DFT results

Within r²SCAN, FeMnTi (Cmcm) is found to have an incompressibility of 119 GPa.
Within GGA-PBEsol, LiZnF3 (Pnma) is found to have an average volume per atom of 10.3 Å³/atom.
CaV2O6 (calcium metavanadate) (I4/mmm) was studied in r²SCAN, where its heat of formation equals -2.68 eV atom⁻¹. In the lab, CaV2O6 (C2/m) shows a formation enthalpy of -2330 kJ/mol, or -2.683 eV/atom (298 K).
Within r²SCAN, Y4CaGe3 (P-31m) is found to have a ρ of 4.99 g/cm^3, a ΔE vs. competing phases of 8 meV atom⁻¹, a cohesive energy of 4.67 eV atom⁻¹ and a density of states at the Fermi energy of 0.17 per eV per atom.
In3Ga3Al2N8 (Cm) (-1.5% biaxial strain in the (100) plane) was studied in GGA-PBE, where its electron effective mass m* equals 0.12 mₑ.
half-Heusler yttrium platinum bismuthide(110) surface (9.5 Å thin film) was studied in GGA-PBEsol (remark: doubtful: so small a gap may close between the k-points), where its calculated energy gap equals 0.04 eV.
Within HSE, TiBAsO6 (C2) is found to have a calculated energy gap of 4.60 eV.
Zn5Lu (P6/mmm) was studied in r²SCAN, where its modulus of elasticity in shear equals 59.4 GPa and its E equals 148 GPa.
Within GGA-PBEsol, RhNb (P4/mmm) is found to have an elastic constant C13 of 183.2 GPa, an elastic constant C33 of 405.8 GPa, an elastic constant C44 of 118.3 GPa, an isotropic Poisson ratio (VRH) of 0.336, a polycrystalline P-wave velocity of 5.864 km/s and a transverse elastic wave velocity in the polycrystal of 2.915 km/s.
Within PBE+D4, bcc potassium (uniaxial [110] strain of -1%) is found to have a calculated energy gap of 0.00 eV. Measurements on unstrained K (bcc, Im-3m) find a band gap of 0 eV (a metal, no gap).
RuCo2CaB2 (Cmmm) was studied in r²SCAN, where its average volume per atom equals 11.5 Å³/atom.
low-cristobalite gallium phosphate was studied in r²SCAN, for one domain at 0 K, where its absolute value of the piezoelectric charge constant d_33 along the c axis equals 0.0 pC/N.
Within GGA-PBE, IrMo3 (P-6m2) is found to have an electronic DOS in a window of about ±0.2 eV centered on the Fermi energy of 0.946 states/eV per atom and a Fermi velocity averaged over the Fermi surface of 4.154 10⁵ m/s.
Within r²SCAN, In2Au2La (P4/nmm) is found to have a highest Γ-point phonon frequency without LO–TO splitting of 181 cm-1 and a lowest optic-mode frequency ω_opt,min of -28 cm-1.
TiZr3C4 (Pm-3m) was studied in PET-OMAD-S (machine-learned potential), where its average volume per atom equals 12.1 Å³/atom.
Within the study of a defect in DD-RSH-CAM (on r²SCAN's structures), Br vacancy in K2SrBr3Cl (Pmc21) is found to have a DD-RSH-CAM acceptor transition level of the defect relative to the valence band maximum of 6.88 eV, a deepest defect level from the nearest band edge (DD-RSH-CAM) of 1.67 eV and an anion vacancy donor level below the conduction band minimum (DD-RSH-CAM) of 1.67 eV.
Within r²SCAN, Os2ThB3 (Cmmm) is found to have a heat of formation of -0.12 eV atom⁻¹.
GaAs with a GaP content of 10% and beryllium doping of 10^15.4 cm⁻³, for a growth temperature of 800 °C and an anion share of 0.4 was studied in VASP (PBEsol with hybrid band edges), where its base-10 logarithm of the hole concentration per cm³ equals 15.41, its log₁₀(compensating charge density/cm⁻³) equals 13.1, its log₁₀(solubility/cm⁻³) equals 19.84 and its chemical potential excess over saturation equals -1.57 eV.
Within r²SCAN+rVV10, AgNbO3 (silver niobate) (R-3) is found to have an average volume per atom of 13.3 Å³/atom. As measured, AgNbO3 (Pbcm) has a volume of 12.15 Å³/atom (292 K, diffraction).
Ir3ScB (Pm-3m) was studied in PBEsol with the coupling to phonons, where its linear specific heat coefficient equals 6.64 mJ/(mol K²).
Within r²SCAN, rhombohedral lanthanum aluminate (external pressure of 9 GPa) is found to have a unit-cell edge length a of 5.289 Å, a unit cell dimension c of 12.93 Å, a ρ of 6.802 g/cm^3, a mean distance to the closest neighbouring atom of 2.004 Å, a minimum first-shell coordination distance d_min of Al of 1.872 Å and a longest Al–neighbour distance in the first coordination sphere of 1.872 Å. In experiments on LaAlO3 (pseudocubic perovskite, R-3c) at ambient pressure, the density is 6.51 g/cm³ (single crystal, 298 K). In experiments on LaAlO3 (pseudocubic, R-3c) at ambient pressure, a = 3.792 Å (298 K, pseudocubic cell).
Within GGA-PBE, MnBaSb2 (I4/mmm) is found to have a heat of formation of -0.54 eV atom⁻¹.
ZnMgS2 (P-4m2) was studied in BLYP, where its average volume per atom equals 22.5 Å³/atom.
Within r²SCAN, GaN: GaN with 2 C added and 1 N removed, structure 938499 is found to have an energy relative to the starting structure of -0.62 eV.
L12 Pt3Ni (double counting: fixed, kelvin: 600) was studied in PBEsol+DMFT at 600 K with a fixed double counting, where its percentage of magnetic-ion-derived states at the poorer edge of the DMFT gap E_g, reported as 0 if E_g is zero or set by a wide band equals 0.0 %.
Within HSE, NbIBr3 (Immm) is found to have a calculated minimum direct band gap of 1.71 eV.
CrYSiO5 (C2/c) was studied in r²SCAN+U, where its ρ equals 4.62 g/cm^3.
V4NbC4 (I4/m) was studied in GGA-PBEsol, where its ρ equals 6.30 g/cm^3 and its density of states at the Fermi energy equals 0.72 per eV per atom.
Within r²SCAN+U, Zr8Mo4O16(PO5)(PO4)7 (P1) is found to have an average volume per atom of 16.4 Å³/atom.
NaAs2F7 (Imm2) was studied in HSE, where its calculated minimum direct band gap equals 6.84 eV.
Within r²SCAN, La2Fe2Co12Zn3 (Cm) is found to have a highest magnetic moment on any atom of 2.92 Bohr magnetons, a magnetization of 1.10 T, an absolute DOS spin polarization at E_F of 45 % and an energy by which FM order is favored over the best competing order of 44 meV per magnetic atom.
NeHfCl3 (P63/mmc) was studied in r²SCAN+rVV10, where its heat of formation equals -1.62 eV atom⁻¹.